{"compound": "PbCdSnS₃", "space_group": "P3m1", "method": "HSE03", "calculated band gap [eV]": 0.72}
{"compound": "RbTl₂CeCl₆", "space_group": "P2₁/c", "method": "r2SCAN+U", "calculated band gap [eV]": 2.17}
{"compound": "CaMgAsCl", "space_group": "R3̄m", "method": "DFT-r2SCAN", "calculated band gap [eV]": 2.34}
{"compound": "CV2", "space_group": "P-3m1", "method": "AM05", "calculated band gap [eV]": 0.00, "experiment": "VC0.5 (alloy, orthorhombic, Pbcn): band gap = 0 eV (a metal, no gap)"}
{"compound": "LaIn₂BiSe₄", "space_group": "P2/m", "method": "DFT-r2SCAN", "calculated band gap [eV]": 0.22}
{"compound": "BaZrO3", "space_group": "I4/mcm", "method": "GW (G0W0 from r2SCAN)", "calculated band gap [eV]": 5.20, "experiment": "BaZrO3 (cubic perovskite, Pm-3m): band gap = 5.3 eV"}
{"compound": "K₂PbRh₂O₆", "space_group": "C2/m", "method": "DFT-HSE06", "calculated band gap [eV]": 2.37}
{"compound": "Li₂NdErSe₄", "space_group": "P2/m", "method": "DFT-HSE06", "remark": "4f levels left out", "calculated band gap [eV]": 2.22}
{"compound": "H-type La₂Si₂O₇", "space_group": "P1̄", "method": "DFT-HSE06", "calculated band gap [eV]": 6.54}
{"compound": "Mg6GeO8", "space_group": "Fm-3m", "method": "GW (G0W0 from HSE06)", "calculated band gap [eV]": 7.51}
{"compound": "C₅H₁₀CuO₆", "space_group": "P2₁", "method": "DFT-HSE06", "calculated band gap [eV]": 4.09}
{"compound": "inverse spinel MnFe₂O₄", "space_group": "P4₁22", "method": "r2SCAN+U", "calculated band gap [eV]": 0.82, "experiment": "MnFe2O4 (Fd-3m): band gap = 1.5 eV (nanostructure, 6 nm, diffuse reflectance)"}
{"compound": "ordered Sr₂LaAl₀.₅In₀.₅O", "space_group": "I4/mmm", "system": "lattice fixed to that of Ca₄La₂AlInO₂", "method": "HISS", "calculated band gap [eV]": 0.00}
{"compound": "YTaN₂O", "space_group": "Ima2", "method": "r2SCANh", "calculated band gap [eV]": 1.95, "experiment": "YTaN2O (alloy, Pnma): band gap = 2.1 eV (diffuse reflectance)"}
{"compound": "Ga₃Al₃Sb₂PAs₃", "space_group": "Cm", "system": "+3% strain along the [100] axis, no transverse cell relaxation", "method": "optB88-vdW", "calculated band gap [eV]": 0.87}
{"compound": "SnGe3Si6", "space_group": "Imm2", "system": "-1.5% biaxial strain in the (100) plane", "method": "r2SCAN+rVV10", "remark": "doubtful: the gap is so narrow that the bands may be crossed or inverted", "calculated band gap [eV]": 0.03}
{"compound": "RbNa2Al4Ti6N13", "space_group": "P3m1", "method": "DFT-HSE06", "calculated band gap [eV]": 0.00}
{"compound": "Ti₂V₃Cu", "space_group": "R3̄m", "method": "HSEsol", "calculated band gap [eV]": 0.00}
{"compound": "Tl₂Se₂S", "space_group": "P2₁/c", "method": "DFT-HSE06", "calculated band gap [eV]": 0.90}
{"compound": "Ag2CuSbS4", "space_group": "I-42m", "method": "DFT-HSE06", "calculated band gap [eV]": 0.69}
{"compound": "VAs₄", "space_group": "C2/c", "method": "DFT-PBEsol", "calculated band gap [eV]": 0.00}
{"compound": "CoAl₂SO₈", "space_group": "Cmmm", "method": "DFT-HSE06", "calculated band gap [eV]": 1.74}
{"compound": "TlSbF₆", "space_group": "R3̄m", "system": "initial space group R3̄m", "method": "DD-RSH-CAM", "calculated band gap [eV]": 8.26}
{"compound": "Pd₃Au₂Bi", "space_group": "P3̄m1", "method": "DFT-r2SCAN", "calculated band gap [eV]": 0.00}